Computed values

crystal	space group	method	remark	result	measured
Sr2VO4	Fd-3m	HSE06 hybrid DFT	the magnetic order is undecided	largest atomic magnetic moment 0.75 μB; spontaneous magnetization 0.00 T	-
hcp Ni	P63/mmc	r2SCAN meta-GGA	-	largest atomic magnetic moment 0.79 μB; spontaneous magnetization 0.80 T; spin polarization ratio at the Fermi energy (absolute value) 81 %; energy by which FM order is favored over the best competing order 39 meV per magnetic atom	Ni (Fm-3m): ordered moment 0.62 μB (for Ni, neutron scattering), saturation magnetisation 0.6 T (wrought)
CoO4Sn	P2/m	r2SCAN+U+rVV10	-	largest atomic magnetic moment 1.03 μB; spontaneous magnetization 0.04 T; energy by which FM order is favored over the best competing order -16 meV per magnetic atom	-
In2NY6	Fm-3m	r2SCAN meta-GGA	the magnetic order is undecided	largest atomic magnetic moment 0.03 μB; spontaneous magnetization 0.03 T; spin polarization ratio at the Fermi energy (absolute value) 15 %	-